A (110) slab of Ta-Ni compound Ta3Ni2 (#139) (slab thickness = 8.9 Å) was studied in PBEsol, where its work function equals 4.70 eV.

Within r²SCAN+rVV10, LiCeI4 (P2/m) is found to have a cohesive energy of 3.46 eV/atom and a density of 4.68 g/cm³.

Within r2SCAN, RbLiTeO3·2H2O (P1) is found to have an electron density of states mass of 1.2 m_e, an effective density of conduction states at 300 K of 3.4e+19 per cm³, a distance to the next conduction band of 0.29 eV, a hole mass of 4.1 m_e, a hole density of states mass of 9.8 m_e and an effective density of valence states at 300 K of 7.7e+20 per cm³.

Sc2GaAl2N5 (R3m) was studied in SevenNet-0+D3(BJ) (machine-learned potential), where its volume equals 9.6 Å³ per atom.

Within r2SCAN, β-Li2TiO3 is found to have an elastic constant (C44) of 55.7 GPa, an elastic constant (C55) of 54.7 GPa, an elastic constant (C66) of 107 GPa, an elastic constant (C15) of -22.0 GPa, an elastic constant (C25) of 26.9 GPa and an elastic constant (C35) of 1.5 GPa.

Within r2SCAN, Ti4ZnGa5 (P4/m) is found to have a logarithmic mean energy of the phonons that couple in r2SCAN of 21.1 meV and a product of λ and the phonons' mean square energy in r2SCAN of 158 meV².

Mn4Ni15Sb (manganese nickel antimonide) (#123) was studied in r2SCAN, where its energy of formation equals -0.18 eV per atom.

Within r²SCAN+rVV10, La5AuTe4 (lanthanum gold telluride) (#87) is found to have a states at the Fermi level of 0.41 per eV per atom.

Pd8AuGe2 (palladium gold germanide) (#71) was studied in r2SCAN, where its colour CIELAB (L*) equals 82, its colour CIELAB (a*) equals 2, its colour CIELAB (b*) equals 5 and its colour CIELAB (C*) equals 5.

Within r2SCAN, the (011) surface of BaMn3(PO4)3 (Imma) (ending in half a plane of MnO4 over 2 Mn) is found to have an outer atoms move out from slab middle (Mn) of -0.47 Å.

Within r²SCAN+rVV10, C12H9ClN2O2Ru (#2) is found to have a volume of 11.0 Å³ per atom.

Within Hartree-Fock, In4AsPSb2 (#82) (+1% uniaxial strain parallel to [001]) is found to have a volume of 32.1 Å³ per atom.

calcium ferrite-type CaAl2O4 (Pnma) (at 600 K) was studied in r2SCAN, where its frequency below which heat is carried in 100 nm grains (50%) equals 186 cm-1 and its frequency below which heat is carried in 100 nm grains (90%) equals 389 cm-1.

Within LDA, Zr2WSi2 (zirconium tungsten silicide) (#127) is found to have a calculated band gap of 0.00 eV.

LuScTe2BrCl (#25) (+1.5% equibiaxial strain in (001)) was studied in PET-OMAD-S+D3(BJ) (machine-learned potential), where its volume equals 29.0 Å³ per atom.

A (0001) slab of 1T-NiTe2 (#164) (NM calculation) was studied in r²SCAN+rVV10, where its work function equals 4.72 eV. When it is measured, the work function is 4.5 eV (single crystal, (0001) face, 300 K, low-energy cutoff in two-photon photoemission).

Within r2SCAN, CuPtRhS4 (copper platinum rhodium sulfide) (#74) is found to have a field gradient Vzz (Cu) of 0.175 ×10²¹ V/m², a field gradient's asymmetry (Cu) of 0.96, a quadrupole coupling size (Cu) of 0.929 MHz, a highest NQR line (Cu) of 0.531 MHz, a field gradient Vzz (Rh) of -5.09 ×10²¹ V/m² and a field gradient's asymmetry (Rh) of 0.33.

Ag2ZnSnTe3S (#8) (T = 300 K) was studied in r²SCAN+rVV10, where its lattice thermal conductivity (a) equals 1.2 W/(m K), its lattice thermal conductivity (b) equals 1.0 W/(m K) and its lattice thermal conductivity (c) equals 0.90 W/(m K).

Cs2SrAs2O6 (#166) was studied in r²SCAN shifted to the HSE06 gap, where its refractive index at long wavelengths equals 1.75, its electronic permittivity equals 3.06, its refractive index at 589 nm equals 1.78, its birefringence at long wavelengths equals 0.017, its birefringence at 589 nm equals 0.029 and its Abbe number equals 38.

Within r²SCAN shifted to the HSE06 gap, Na2CrTi2S6 (sodium chromium titanium sulfide) (#12) is found to have a calculated onset above band gap of 0.26 eV, an onset of direct absorption at 10 per μm of 1.69 eV, a direct absorption at 589 nm of 14 per μm and an efficiency of an ideal solar cell 0.5 μm thick by direct absorption of 25.5 %.

Within r²SCAN+rVV10, amorphous 45.2SnO2·19In2O3·35.7SiO2 (remark: a learned potential made the glass) is found to have a mean Born charge (In) of 3.28 e, a mean Born charge (O) of -1.93 e, a mean Born charge (Si) of 3.33 e and a mean Born charge (Sn) of 3.96 e.

the Fe-Ni-Rh-Ga compound FeNiRh4Ga2 (#123) was studied in r2SCAN, where its reflectance (450 nm) equals 59 %, its reflectance (550 nm) equals 58 %, its reflectance (633 nm) equals 59 % and its reflectance (650 nm) equals 59 %.

Within r²SCAN+rVV10 with HSE06 band edges, a vanadium interstitial in shcherbinaite (V2O5) (remark: further charges may be stable) is found to have a transition level above valence band (+5/+4) of 0.86 eV, a transition level below conduction band (+5/+4) of 2.40 eV, a transition level above valence band (+4/+3) of 1.36 eV and a transition level below conduction band (+4/+3) of 1.90 eV.

Li3Mn3Ti2O10 (lithium manganese titanium oxide) (#2) was studied in r²SCAN+U, where its energy above hull equals 55 meV/atom and its density equals 3.95 g/cm³.